Calculated properties

CsScCl3 (P63/mmc), (11-20) surface, ending in half a plane of Cl over CsScCl by r2SCAN+rVV10 => work function φ 2.17 eV
tetragonal ErCu₂Ge₂ (I4/mmm), (116) surface plane by DFT-r2SCAN => surface energy 1.22 J m-2
Sr2Cu4BiSb3 (P-4m2) by DFT-r2SCAN => density ρ 7.25 g/cc
cubic RuPdP (F-43m) by DFT-PBEsol => volume per atom 14.1 Å3/atom
trigonal Rb₃MgGe₂Br₉ (P-3m1) by r2SCAN+rVV10 => effective hole mass parallel to the ab plane 1.4 m₀, mh* (∥ c) 0.47 m₀
1L-HfS₂/1L-MoₓW₁₋ₓSe₂ (x = 0.5) by r2SCAN+rVV10 with HSE06 band edges (remark: this method failed a lab check: barrier for holes) => VBO (Mo₀.₅W₀.₅Se₂ relative to HfS₂) 1.40 eV
trigonal Li₂CdTe₂ (P3m1), (0001) surface plane by r2SCAN+rVV10 => surface energy 0.27 J m-2
chalcopyrite ZnSnP₂ (I-42d), -3% [110] uniaxial strain by DFT-PBEsol => lowest zone-centre optic mode frequency (negative when imaginary) 77.80 cm-1, orientation-averaged phonon thermal conductivity at 300 K 38.14 W/(m·K), phonon thermal conductivity perpendicular to the c-axis at 300 K 37.02 W/(m·K), lattice thermal conductivity parallel to c (300 K) 40.38 W/(m·K), average lattice thermal conductivity of the isotopically pure crystal at 300 K 44.16 W/(m·K) [measured: unstrained ZnSnP2 (I-42d): thermal conductivity = 4.2 W/(m K) (polycrystal, 300 K, flash thermal diffusivity)]
rhombohedral AgNiVO₄ (R-3) by r2SCAN+rVV10 => maximum magnetic moment on an individual atom 1.58 μB, magnetisation μ0M 0.00 T, energy by which FM order is favored over the best competing order -50 meV per magnetic atom
hexagonal La₃NiGa₃Ge₂ (P-62m) by DFT-r2SCAN => heat of formation -0.73 eV per atom
CuAl2-type FeSn₂, [100]–[001] shear strain: +4.5% by DFT-PBEsol => mean nearest-neighbour distance 2.678 Å, smallest first-neighbour distance of tin 2.703 Å, distance from Sn to its farthest first-shell neighbor 3.446 Å
cubic Li₂IrIn (F-43m) by DFT-r2SCAN => (1/ρ)(dρ/dT) at 300 K 0.37 % per K, 77 K resistivity 1.4 μΩ·cm, 300 K resistivity of a 8 nm line along the most conductive of the three axes 25 μΩ·cm, current-weighted electron mean free path at 300 K 16 nm, transport relaxation time τtr (Drude model, 300 K) 17 fs, electronic contribution to the thermal conductivity at 300 K (Wiedemann–Franz law) 95 W/(m·K)
monoclinic Y₄RhSe₂S (P2/m) by DFT-r2SCAN => ħω_p 2.85 eV, Fermi velocity vF (rms) 3.39 ×10⁵ m/s, electrical resistivity times electron MFP 22.1 ×10⁻¹⁶ Ω m², minimum plasma frequency 2.50 eV, ħω_p (max) 3.13 eV, product of bulk resistivity and mean free path (ρ0λ) along the optimal axis 18.7 ×10⁻¹⁶ Ω m²
Rb3K3PbBr8 (R-3m) by r2SCAN+rVV10 => VB1–VB2 splitting 0.68 eV
monoclinic HgZn₇Se₈ (Pm) by evGW@r2SCAN => calculated widest band gap in the vicinity of the Fermi level 1.887 eV, calculated E_gap (HOMO-LUMO) 1.887 eV
monoclinic MgMn₂HgSTe₃ (Pm) by MVS (remark: not the ground state) => calculated band gap 0.72 eV
orthorhombic Y₃NiZn (Fmmm) by DFT-r2SCAN => heat of formation -0.25 eV per atom
trigonal Ba₃SrSi₂O₈ (P-3m1) by DFT-r2SCAN => shortest Si–O bond length 1.61 Å, shortest Ba–O bond length 2.42 Å, shortest Sr–O bond length 2.42 Å
AlGaV2O8 (C2/m) by r2SCAN0 => calculated smallest direct gap 5.842 eV
orthorhombic AcCmZr₂O₇ (Imma) by DFT-r2SCAN => formation energy relative to the convex hull 3 meV per atom, cohesive energy (E_coh) 7.22 eV per atom, density ρ 8.00 g/cc, total magnetization 0.00 μB per formula unit, formation energy E_f calculated with spin–orbit coupling (SOC) -3.705 eV per atom
cubic Li₃GaN₂ (Ia-3) by DFT-HSE06 => calculated band gap 3.75 eV [measured: optical gap = 4.15 eV (Li3AlN2 type, 298 K, optical absorbance and photoacoustic)]
hexagonal BN, complex formed by a boron monovacancy and boron-site aluminum by DFT-r2SCAN (remark: Al_B–v_B(0) has rearranged away from the named sites) => acceptor ionization energy (-/0) 2.00 eV
monoclinic Sr₂GeF₈ (C2/m) by DFT-r2SCAN => mh* (∥ c) 1.2 m₀
CaAg2GeSe4 (I222), electrons by r2SCAN with spin–orbit coupling (remark: The undoped crystal's own electrons and holes change the coefficient by 10 μV/K or more up to 10¹⁸ per cm³ at 300 K, up to 10¹⁹ at 600 K and up to 10²⁰ at 900 K, and the second set's often at heavier doping and lower temperature too. Those values hang on the gap, and on giving electrons and holes the same relaxation time. r2SCAN usually makes a gap too narrow. HSE06 gives these bands a gap of 0.63 eV) => Seebeck coefficient α for a doping density of 1e+18/cm³ at 600 K -50 μV K⁻¹, Seebeck coefficient α for a doping density of 1e+19/cm³ at 600 K -238 μV K⁻¹, Seebeck coefficient α for a doping density of 1e+20/cm³ at 600 K -142 μV K⁻¹, Seebeck coefficient α for a doping density of 1e+21/cm³ at 600 K -73 μV K⁻¹
tetragonal Nb₂VZn (P4/mmm) by DFT-r2SCAN => heat of formation -0.03 eV per atom
WSeS (P-3m1) by r2SCAN+rVV10 => incompressibility 56 GPa
claudetite (As2O3) (P21/c), at 300 K by r2SCAN+rVV10 => v_median of heat carriers along the axis of smallest κ 1.1 km s⁻¹, median lifetime of the phonons responsible for heat conduction along the hardest heat-flow direction 6.7 ps
tetragonal In₂ZrBr₆ (P4/mnc) by r2SCAN+rVV10 => average volume of indium atoms by Bader partitioning 30.8 Å3, average volume of zirconium atoms by Bader partitioning 12.5 Å3, average volume of bromine atoms by Bader partitioning 34.8 Å3
Ca2NiPt3Ge4 (P-4m2) by DFT-r2SCAN => bulk resistivity times mean free path along the axis where the product is largest 69.5 ×10⁻¹⁶ Ω m²
monoclinic La₂NiAg₂ (C2/m) by DFT-r2SCAN => ⟨q_Bader⟩(La) 1.36 e, ⟨q_Bader⟩(Ni) -0.81 e, ⟨q_Bader⟩(Ag) -0.95 e
monoclinic C₉H₆O₃W (P2₁/m) by r2SCAN+rVV10 => W-site Vzz -3.70 ×10²¹ V/m², asymmetry parameter η of the W EFG tensor 0.74
orthorhombic Ca₂Pt₄Zn₅ (Fmmm) by DFT-r2SCAN => Ca-3d N(EF) per eV per Ca atom 0.23, Pt-5d N(EF) per eV per Pt atom 0.11, Zn-3d N(EF) per eV per Zn atom 0.008